Computed values

r²SCAN gives Sr2Ni3ZnAs4 (P-4m2) an interband ε2 (3 eV) of 9.2 and an interband ε2 (5 eV) of 8.2.
r2SCAN+rVV10 gives Ni(111) (Fm-3m) on top of Cs2PbCl6(111) (Fm-3m) a shortest distance across of 2.32 Å and an interface dipole of -0.23 eV.
r²SCAN predicts that Hf6CuTe2 (P-62m) has a resistivity times mean free path along worst axis of 113 ×10⁻¹⁶ Ω m².
r²SCAN gives Sc2MnNi2Sn (P-3m1) a density of 6.427 g/cm³, a mean distance to the nearest neighbour of 2.675 Å, a lattice constant a of 4.514 Å, a lattice constant c of 5.576 Å and a mean distance from the Ni site to its 14 nearest neighbours of 3.020 Å.
r²SCAN predicts that Hf4RuIr3 (I4/mmm) has an electrons per atom (filled shells, Hf 5d) of 2.9, a band centre from the Fermi level (filled shells, Hf 5d) of -3.59 eV, an electrons per atom (filled shells, Ru 4d) of 7.4, a band centre from the Fermi level (filled shells, Ru 4d) of -2.98 eV, an electrons per atom (filled shells, Ir 5d) of 7.9 and a band centre from the Fermi level (filled shells, Ir 5d) of -3.68 eV.
r²SCAN predicts that Sc5Bi3S (P6_3/mcm) has a shear modulus of 42.8 GPa, a Young's modulus of 108 GPa, a Poisson ratio of 0.26, a density of 7.24 g/cm³, a hydrostatic bulk modulus of 74.2 GPa and a universal anisotropy index of 0.13.
r²SCAN gives Ag4TeSe5 (I4/m) a density of states within about 0.2 eV of the Fermi level of 0.485 states/eV per atom.
MACE-MPA-0 (machine-learned potential) gives Sr4CdO5 (I4/mmm) a lowest optical phonon at the zone centre (negative if imaginary) of -42.61 cm⁻¹.
r2SCAN with HSE06 band edges gives a native oxygen interstitial in MgPd2PtO6 (Cmmm) (equilibrated with the crystal's decomposition phases) (remark: further charges may be stable) a formation energy with Fermi level in mid gap of 1.91 eV.
HSE06 gives Ca2FeMoO6 (Fm-3m) a largest spin moment on one atom of 0.009 μB. In the lab, Ca2FeMoO6 (P21/c) shows an ordered moment of 4 μB (for Fe, neutron diffraction).
HSE06 + SOC gives holes in SrCuScSe2S (Cmcm) a Seebeck coefficient at 600 K (doping 1e+18 per cm³) of 556 μV/K, a Seebeck coefficient at 600 K (doping 1e+19 per cm³) of 361 μV/K, a Seebeck coefficient at 600 K (doping 1e+20 per cm³) of 190 μV/K and a Seebeck coefficient at 600 K (doping 1e+21 per cm³) of 84 μV/K.
r²SCAN predicts that Sc2Mg2Ag2CdTl (P-4m2) has a field gradient Vzz (Sc) of 0.08 ×10²¹ V/m², a field gradient's asymmetry (Sc) of 0.61, a quadrupole coupling size (Sc) of 0.445 MHz, a highest NQR line (Sc) of 0.092 MHz, a field gradient Vzz (Mg) of -0.18 ×10²¹ V/m² and a field gradient's asymmetry (Mg) of 0.95.
r2SCAN+rVV10 gives CrO3 (C2/c) an energy of formation of -1.65 eV per atom. Experimentally, CrO3 (Ama2) has a formation enthalpy of -579.9 kJ/mol, or -1.503 eV/atom (298 K).
r²SCAN predicts that the (102) surface of Cu2InAlS4 (I-4) has a surface energy of 0.64 J/m².
r2SCAN with HSE06 band edges gives the silver vacancy in Ag2Al2TeS3 (C2) (under the most favorable growth conditions for the defect) (remark: further charges may be stable) a formation energy with Fermi level at valence band top (charge 0) of 0.94 eV and a formation energy with Fermi level at valence band top (charge -1) of 1.49 eV.
r2SCAN+rVV10 predicts that Sr2SnS4 (Cmmm) has an energy above hull of 83 meV/atom, a cohesive energy of 4.39 eV/atom, a density of 3.49 g/cm³ and a formation energy with spin-orbit coupling of -1.582 eV/atom. As measured, Sr2SnS4 (orthorhombic) has a density of 3.66 g/cm³ (alternative orthorhombic cell, X-ray density).
r2SCAN+rVV10 gives Li2NbI6 (R-3) an effective density of valence states at 300 K of 1.8e+20 per cm³, a distance to the next valence band of its spin of 0.67 eV and a distance to the valence top of the other spin of 0.78 eV.
r2SCAN with HSE06 band edges predicts that F on O's site in BiInO3 (Pna21) (site 4a at 0.17 0.16 0.23, in the growth that favours it most) has a formation energy with Fermi level at valence band top (charge +1) of -1.76 eV, a formation energy with Fermi level at valence band top (charge 0) of 1.51 eV and a formation energy with Fermi level at valence band top (charge -1) of 4.84 eV.
r2SCAN+rVV10 gives TlLaSnCl6 (P-31c) a field gradient Vzz (Tl) of 3.18 ×10²¹ V/m², a field gradient's asymmetry (Tl) of 0.00, a field gradient Vzz (La) of 4.04 ×10²¹ V/m², a field gradient's asymmetry (La) of 0.00, a quadrupole coupling size (La) of 20.1 MHz and a highest NQR line (La) of 4.31 MHz.
r²SCAN predicts that TiCr6P4 (P-6m2) has a states at the Fermi level of 0.40 per eV per atom.
MACE-MPA-0 (machine-learned potential) predicts that HfZr2NbSe8 (I4/mmm) has a volume of 23.2 Å³ per atom.
r2SCAN+rVV10 gives C2H4B7N7 (Pm) a volume of 8.2 Å³ per atom.
r²SCAN predicts that the (001) surface of ZrRh4Zn2Ga (P4/mmm) (ending in half a plane of ZnGa over 2 Rh) has a tensile surface stress averaged over directions of 2.3 N/m.
r2SCAN with HSE06's shift predicts that a-HfAlScYON (22.4 at.% Hf, 8.1 at.% Al, 3.3 at.% Sc, 2.9 at.% Y, 57.6 at.% O and 5.7 at.% N) (remark: a learned potential made the glass) has a calculated Tauc gap of 4.595 eV and a refractive index at 633 nm of 2.076.
r2SCAN+rVV10 gives In3SeCl7 (P3m1) an energy above hull of 23 meV/atom, a cohesive energy of 3.13 eV/atom and a density of 3.84 g/cm³.
r²SCAN gives Ti6Al4C7 (P-6m2) a volume of 11.4 Å³ per atom.
PET-OMat-S (machine-learned potential) gives CdHg2ZnS4 (R3m) a bulk modulus of 54 GPa.
r2SCAN + SOC gives p-type conduction in La2GeI2 (R-3m) (remark: The undoped crystal's own electrons and holes change the coefficient by 10 μV/K or more up to 10¹⁹ per cm³ at 600 K and up to 10²⁰ at 900 K, and the second set's often at heavier doping and lower temperature too. Those values, of which some even have their sign reversed, hang on the gap, and on giving electrons and holes the same relaxation time. r2SCAN usually makes a gap too narrow. HSE06 gives these bands a gap of 0.60 eV) a Seebeck coefficient at 600 K (doping 1e+18 per cm³) of -139 μV/K, a Seebeck coefficient at 600 K (doping 1e+19 per cm³) of 458 μV/K, a Seebeck coefficient at 600 K (doping 1e+20 per cm³) of 366 μV/K and a Seebeck coefficient at 600 K (doping 1e+21 per cm³) of 172 μV/K.
r²SCAN gives Sr2CeZrO6 (P2_1/c) an electron self-trapping energy of 0.84 eV, a depth of the self-trapped electron's level of 1.62 eV and a self-trapping energy of an electron on a metal or metalloid of 0.84 eV.
r²SCAN gives the (10-10) Ni5Al surface (P-62m) (11.2 Å thick) a net moment of 0.43 μB per atom.
r2SCAN+D3(BJ) predicts that a 2D form of PdSe6I2 (P-1) (thickness of 2 layers) has a surface ionization energy of 5.67 eV.
PBEsol predicts that BaHgSe2 (Pmc2_1) has a volume of 30.3 Å³ per atom. In the lab, it shows a volume of 30.76 Å³/atom (153 K, diffraction).